Calculations on ordered Ga$_{0.5}$Al$_{1.5}$Te$_{3}$ in P1 with HSE06 hybrid DFT yield a theoretical E$_{g}$^dir of 2.01 eV. With r2SCAN meta-GGA, we obtain for VBe$_{2}$N$_{3}$ in Cc a theoretical E$_{g}$^dir of 2.47 eV. With r2SCAN meta-GGA, we obtain for HfCaLi$_{2}$O$_{4}$ in I$\bar{4}$m2 a theoretical E$_{g}$^dir of 4.64 eV. Calculations on VF$_{3}$ in I4/mcm with r²SCAN+U yield a theoretical E$_{g}$^dir of 1.29 eV. Calculations on zinc-blende AlP with HSE06 hybrid DFT yield a theoretical E$_{g}$^dir of 4.16 eV. As measured, it has a smallest direct gap of 3.62 eV (zincblende, 298 K). With r2SCAN meta-GGA, we obtain for Cu2GeSe3 in Cc (no spin) a theoretical E$_{g}$^dir of 0.12 eV. As measured, Cu2GeSe3 (Cc) has a band gap of 0.81 eV (300 K, optical absorption edge). With HSE06 hybrid DFT, we obtain for LiMnFeF6 in R3 a theoretical E$_{g}$^dir of 3.23 eV and a ρ of 3.51 g/cm^3. Calculations on AgOCN in P21/m with HSE06 hybrid DFT yield a theoretical E$_{g}$^dir of 4.63 eV. With HSE06 hybrid DFT, we obtain for Hg$_{2}$CNCl in P4mm a theoretical E$_{g}$^dir of 1.94 eV. With HSE06 hybrid DFT, we obtain for Mo$_{3}$ZnS$_{4}$ in P1 a theoretical E$_{g}$^dir of 1.78 eV. With HSE06 hybrid DFT, we obtain for NaAlC in Pnma a theoretical E$_{g}$^dir of 3.19 eV and a ρ of 2.91 g/cm^3. Calculations on BiCa$_{2}$H in R$\bar{3}$m with r2SCAN meta-GGA yield a theoretical E$_{g}$^dir of 2.02 eV. Calculations on Ba$_{2}$TeI$_{3}$ in P$\bar{1}$ with HSE06 hybrid DFT yield a theoretical E$_{g}$^dir of 2.63 eV. Calculations on UHgO$_{4}$ in Cmmm with HSE06 hybrid DFT yield a theoretical E$_{g}$^dir of 3.71 eV. Calculations on TaTiLaO$_{6}$ in C2 with HSE06 hybrid DFT yield a theoretical E$_{g}$^dir of 5.38 eV. With HSE06 hybrid DFT, we obtain for RbCdN$_{3}$O$_{6}$ in R3 a theoretical E$_{g}$^dir of 4.19 eV. With HSE06 hybrid DFT, we obtain for SnO in P2$_{1}$3 a theoretical E$_{g}$^dir of 2.92 eV and a ρ of 6.14 g/cm^3. When SnO (P4/nmm) is measured, the smallest direct gap is 2.27 eV. When SnO (tetragonal, P4/nmm) is measured, the density is 6.446 g/cm³ (273 K). Calculations on FeAs2O6 in P-31m with r²SCAN+U yield a theoretical E$_{g}$^dir of 1.87 eV. With HSE06 hybrid DFT, we obtain for Cu2SO4 in Fddd a theoretical E$_{g}$^dir of 3.07 eV. With HSE06 hybrid DFT, we obtain for GeB$_{4}$O$_{7}$ in P2$_{1}$2$_{1}$2 a theoretical E$_{g}$^dir of 5.44 eV. With HSE06 hybrid DFT, we obtain for ReCN in P6$_{3}$mc a theoretical E$_{g}$^dir of 1.24 eV. Calculations on BiBr$_{3}$ in P2$_{1}$/c with HSE06+D3 yield a theoretical E$_{g}$^dir of 3.46 eV, a ρ of 6.20 g/cm^3 and a formation energy with respect to competing phases of 7 meV atom⁻¹. Measurements on it find a density of 5.6 g/cm³ (printed as specific gravity). With r²SCAN+rVV10, we obtain for Li$_{2}$Na$_{2}$SeS in P$\bar{6}$m2 a theoretical E$_{g}$^dir of 3.48 eV. With r²SCAN+rVV10, we obtain for RbB3O5 in P212121 a theoretical E$_{g}$^dir of 6.37 eV. Calculations on CoSeO₃·H₂O in #4 with r²SCAN+U yield a theoretical E$_{g}$^dir of 3.59 eV. Calculations on TlI$_{7}$ in Pbam with HSE06 hybrid DFT yield a theoretical E$_{g}$^dir of 1.41 eV. Calculations on Tb$_{2}$Sr$_{3}$Si$_{3}$O$_{12}$ in Pnma with r2SCAN meta-GGA (remark: 4f levels left out) yield a theoretical E$_{g}$^dir of 5.25 eV. Calculations on GaCu$_{2}$LaSe$_{4}$ in I$\bar{4}$2m with HSE06 hybrid DFT yield a theoretical E$_{g}$^dir of 0.86 eV. With HSE06 hybrid DFT, we obtain for IrTeBr in P3m1 a theoretical E$_{g}$^dir of 2.23 eV. Calculations on BiAgBr$_{4}$ in Imma with HSE06 hybrid DFT yield a theoretical E$_{g}$^dir of 2.54 eV. Calculations on CrCoF$_{6}$ in P$\bar{1}$ with r²SCAN+U yield a theoretical E$_{g}$^dir of 1.04 eV. Calculations on NbCa$_{2}$O$_{4}$ in Cmmm with HSE06 hybrid DFT yield a theoretical E$_{g}$^dir of 0.82 eV.